Within r2SCAN + SOC, conduction electrons in C2H9NO6P2 (P-1, no. 2) is found to have a highest power factor over relaxation time (300 K) of 3.7 ×10¹⁰ W/(m K² s), a highest power factor over relaxation time (600 K) of 9.6 ×10¹⁰ W/(m K² s) and a highest power factor over relaxation time (900 K) of 15 ×10¹⁰ W/(m K² s). Within r2SCAN+rVV10, Ba3GeSe5 (Pnma, no. 62) is found to have an energy above hull of 3 meV/atom, a cohesive energy of 4.47 eV/atom and a density of 5.27 g/cm³. LiH3As2O7 (C2/m, no. 12) was studied in DFT-r2SCAN, where its rms displacement at 298 K (Li, a) equals 0.136 Å, its rms displacement at 298 K (Li, b) equals 0.135 Å, its rms displacement at 298 K (Li, c) equals 0.120 Å, its rms displacement at 298 K (H, a) equals 0.167 Å, its rms displacement at 298 K (H, b) equals 0.164 Å and its rms displacement at 298 K (H, c) equals 0.155 Å. An oxygen-site vacancy in hexagonal BaAl2O4 (P6_3, no. 173) (6c lattice site at (0.18, 0.68, 0.74) in reduced coordinates) was studied in r2SCAN with HSE06 band edges (remark: further charges may be stable), where its transition level above valence band (+2/0) equals 3.07 eV and its transition level below conduction band (+2/0) equals 2.73 eV. Within r2SCAN shifted to the HSE06 gap, HgSnGeO5 (C2/c, no. 15) is found to have a refractive index at long wavelengths of 1.95, an electronic permittivity of 3.82, a refractive index at 589 nm of 2.01, a birefringence at long wavelengths of 0.125, a birefringence at 589 nm of 0.134 and a Abbe number of 22. Within r2SCAN+rVV10, ZnMnGa4Se8 (P-4) (at 300 K) is found to have a frequency below which heat is carried in 100 nm grains (50%) of 47 cm-1 and a frequency below which heat is carried in 100 nm grains (90%) of 89 cm-1. Within r2SCAN with HSE06 band edges, selenium substituting for arsenic in CdSb-type ZnAs (under the most favorable growth conditions for the defect) is found to have a formation energy with Fermi level in mid gap of 1.34 eV. GeAs (R3m, no. 160) was studied in r2SCAN+rVV10, where its nearest neighbours (Ge–As) equals 2.45 Å. Hole carriers in ordered CaSe0.75S0.25 (P4/mmm, no. 123) was studied in HSE06 + SOC, where its highest power factor over relaxation time (300 K) equals 5.5 ×10¹⁰ W/(m K² s), its highest power factor over relaxation time (600 K) equals 13 ×10¹⁰ W/(m K² s) and its highest power factor over relaxation time (900 K) equals 22 ×10¹⁰ W/(m K² s). Within Boltzmann equation in PET-MAD, on a structure that the potential relaxed and DFT didn't, ScSbTe3 (R3m, no. 160) (temperature: 300) is found to have a share of the lattice thermal conductivity that is tunnelling between modes at 300 K by the Boltzmann equation in a learned potential of 4.75 %, a share of the heat-carrying phonons' scattering that is by four-phonon collisions at 300 K by the Boltzmann equation in a learned potential of 10.5 %, a free path beyond which half of the heat is carried at 300 K by the Boltzmann equation in a learned potential of 18.6 nm, a lattice thermal conductivity along a at 300 K by the Boltzmann equation in a learned potential of 2.40 W/(m K), a lattice thermal conductivity along b at 300 K by the Boltzmann equation in a learned potential of 2.40 W/(m K) and a lattice thermal conductivity along c at 300 K by the Boltzmann equation in a learned potential of 0.65 W/(m K). Within DFT-r2SCAN, double perovskite Cs2NaInF6 is found to have a bulk modulus of 41 GPa. LuPaTc2 (Fm-3m, no. 225) was studied in DFT-r2SCAN, where its formation energy equals -0.26 eV per atom. amorphous Si66Al26Ba8 oxynitride with 34% N was studied in r2SCAN+rVV10 (remark: a learned potential made the glass; this method failed its lab check; its conductivities tend to be low), where its Allen-Feldman thermal conductivity (600 K) equals 1.18 W/(m K). Mg3CrN4 (Pmn2_1, no. 31) (at a temperature of 600 K) was studied in DFT-r2SCAN, where its lattice thermal conductivity within one 100 nm grain (a) equals 8.7 W/(m K), its lattice thermal conductivity within one 100 nm grain (b) equals 6.6 W/(m K) and its lattice thermal conductivity within one 100 nm grain (c) equals 9.2 W/(m K). Within DFT-PBEsol, RbVCl3 (P6_3/mmc, no. 194) (lattice fixed to that of CsVCl3) is found to have a density of states within about 0.2 eV of the Fermi level of 0.110 states/eV per atom, a spin polarisation near the Fermi level of -5.99 % and a largest spin moment on one atom of 2.014 μB. Experimentally, unstrained RbVCl3 (P63/mmc) has an ordered moment of 2.31 μB (for V, extrapolated to 0 K, by neutron scattering). Ti3Cu2 (I4/mmm, no. 139) was studied in DFT-r2SCAN, where its formation energy equals -0.07 eV per atom. Within DFT-r2SCAN, Hf5MoFe4 (P4/mmm, no. 123) is found to have a nearest neighbours (Hf–Fe) of 2.73 Å and a nearest neighbours (Hf–Mo) of 2.84 Å. Conduction electrons in orthorhombic CaHfO3 (Pnma, no. 62) was studied in r2SCAN + SOC, where its highest power factor over relaxation time (with a coefficient of at least 100 microvolt per K, 300 K) equals 7.7 ×10¹⁰ W/(m K² s). Within DFT-r2SCAN, CaPd2Sn2 (P4/nmm, no. 129) is found to have a density of 7.31 g/cm³. Within a hydrogen-like model (on r2SCAN+rVV10's band mass), a copper interstitial defect in Pb2SbI (R-3m, no. 166) (remark: a hydrogen-like estimate) is found to have a defect's donor level, below the conduction-band bottom of 0.00 eV and a defect's deepest level, from the nearer band edge of 0.00 eV. Nitrogen substituting for sulfur in CaCuSF (P4/nmm, no. 129) (under the most favorable growth conditions for the defect) was studied in r2SCAN with HSE06 band edges, where its formation energy with Fermi level in mid gap equals 3.57 eV. Within DFT-r2SCAN, a dilute Li dopant in Ti3N (R-3c, no. 167) is found to have a heat of solution of Li of 1.73 eV, a heat of solution of Li at saturation of 1.73 eV and a change of volume by one atom of Li of -1.7 Å³. Within DFT-r2SCAN, MgAuZn (P-62m, no. 189) is found to have a resistivity times mean free path along worst axis of 15.0 ×10⁻¹⁶ Ω m². CaSbAsO6 (P312) was studied in DFT-r2SCAN (remark: doubtful: two programs disagree under PBEsol), where its hole mass (harmonic mean over directions) equals 3.573 m_e. YMgFe (Cmcm, no. 63) was studied in DFT-r2SCAN, where its Neel temperature equals 994 K, its mean field temperature equals 1610 K, its Curie Weiss temperature equals 1430 K, its magnon bandwidth equals 868 meV and its fastest magnon speed equals 37 km/s. Within SevenNet-0 (machine-learned potential), Co8RhIr (P3m1) is found to have a volume of 11.7 Å³ per atom. La3Hf2O4N3 (Imm2, no. 44) was studied in DFT-r2SCAN, where its electrons per atom (filled shells, La 5d) equals 1.3, its band centre from the valence band top (filled shells, La 5d) equals -2.79 eV, its electrons per atom (filled shells, La 4f) equals 0.2, its band centre from the valence band top (filled shells, La 4f) equals -1.94 eV, its electrons per atom (filled shells, Hf 5d) equals 1.8 and its band centre from the valence band top (filled shells, Hf 5d) equals -3.31 eV. Within DFT-r2SCAN, CsScV2O7 (C2, no. 5) is found to have an electron effective mass of 5.00 electron masses. Within DFT-r2SCAN, Ag2ZnIn (P4/mmm, no. 123) (remark: metallic, and in good metals electrons carry most of the heat) is found to have a bulk over shear modulus of 4.45, a longitudinal sound speed of 3.39 km/s, a transverse sound speed of 1.41 km/s, a mean sound speed of 1.59 km/s, a Debye temperature of 182 K and a minimum lattice thermal conductivity of 0.51 W/(m K). Ca6Zn2Al (Immm, no. 71) was studied in DFT-r2SCAN, where its magnetic moment equals 0.01 μB per atom. CaZrSiF2 (P3m1, no. 156) was studied in DFT-r2SCAN, where its density equals 3.78 g/cm³, its energy above competing phases equals 590 meV/atom and its cohesive energy equals 5.19 eV/atom. The (110) surface of Al2SiTe (I-42d) (ending in Al over SiTe) was studied in r2SCAN+rVV10, where its empty surface states below conduction bottom equals 0.38 eV and its tensile surface stress averaged over directions equals 0.7 N/m.